First-principles data

We ran HSE06 defect energies in mass action on aluminum-doped 4H-SiC with a doping concentration of 10^20 cm⁻³, grown at 2100 °C, an anion share of 1 and a hydrogen pressure of 10^−1 bar (remark: hydrogen from H2 or its compound with the anion, whichever gives it the lower chemical potential) and found that its log10 of the holes per cm³ is 18.92, its log10 of the solubility per cm³ is 20.20 and its supersaturation is -0.172 eV.
We ran GW (G0W0 from PBE) on zinc-blende GaP (F-43m) (at 0.5 GPa) and found that its theoretical smallest direct gap is 2.850 eV. Experiment gives GaP (F-43m) at ambient pressure a smallest direct gap of 2.9 eV.
When 3R-CaSi$_{2}$ (R-3m) is calculated with vdW-DF-C09, the volume is 22 Å³ per atom. In experiments on CaSi2 (P-3m1), the volume is 22.25 Å³/atom (diffraction).
When SrMnCuP$_{2}$ (P3m1) is calculated with DFT (r2SCAN), the formation energy is -0.8 eV per atom.
We ran DFT (PBE) on Sc$_{4}$Hf$_{3}$O$_{12}$ (R3) and found that its density is 6.73 g/cm³, its energy above competing phases is 23 meV/atom and its cohesive energy is 7.34 eV/atom.
We ran hybrid DFT (HSE06) on RbNbBr$_{6}$ (F-43m) and found that its theoretical least direct gap is 2.23 eV.
We ran DFT (PBEsol) on AlB2-type TiB$_{2}$ (P6/mmm) (-1.2% uniaxial strain along [1-100]) and found that its lowest optical phonon at the zone centre (negative if imaginary) is 523.0 cm⁻¹, its electron-phonon coupling constant λ is 0.109 and its electrons' mean free path at 300 K is 41.96 nm.
We ran r2SCAN+rVV10 on nitronium nitrate (N$_{2}$O$_{5}$) and found that its magnetic moment is 0.0 μB per atom.
When PbBrF (Pnma) is calculated with DFT (r2SCAN), the theoretical band gap is 3.8 eV.
When a two-dimensional structure of BiSbBr$_{6}$ is calculated with HSEsol, the electron affinity is 4.3 eV.
We ran DFT (PBEsol) on the (11-20) surface of AgGaO2 (P3m1) (9.4 Å film) and found that its theoretical band gap is 0.3 eV. When bulk AgGaO2 (α, delafossite, R-3m) is measured, the band gap is 2.38 eV.
We ran DFT (r2SCAN) on Mg$_{2}$Pd$_{4}$HgBi (P4/mmm) and found that its formation energy is -0.5 eV per atom.
When ordered In$_{0.5}$Al$_{0.5}$P (P3m1) is calculated with DFT (PBEsol), the formation energy is -0.4 eV per atom.
We ran PBEsol+DMFT at 600 K, paramagnetic on AcTiO$_{3}$ (Pm-3m) (double counting: following, kelvin: 600) and found that its paramagnet's gap by DMFT is 0.0 eV, its mass enhancement by DMFT is 1.7, its electronic heat capacity coefficient γ by DMFT, per formula unit is 7.9 mJ/(mol K²), its paramagnet's largest lasting local moment along one axis by DMFT is 0.3 μB and its largest instantaneous local moment along one axis by DMFT is 1.35 μB.
We ran a learned potential, harmonic, on a structure that the potential relaxed and DFT didn't on Cs$_{2}$SrPbF$_{6}$ (R-3) and found that its lowest optical phonon at Γ (negative if imaginary) by a learned potential is -24 cm⁻¹, its highest phonon at Γ without the LO shift by a learned potential is 432 cm⁻¹, its lowest phonon among the waves that double the cell (negative if imaginary) by a learned potential is -30 cm⁻¹, its most imaginary phonon (negative, or 0 if there is none) by a learned potential is -30 cm⁻¹ and its top of the phonon spectrum by a learned potential is 432 cm⁻¹.
When Tl$_{4}$Mg$_{2}$FeCl$_{11}$ (Amm2) is calculated with r2SCAN+U+rVV10, the formation energy is -1.4 eV per atom.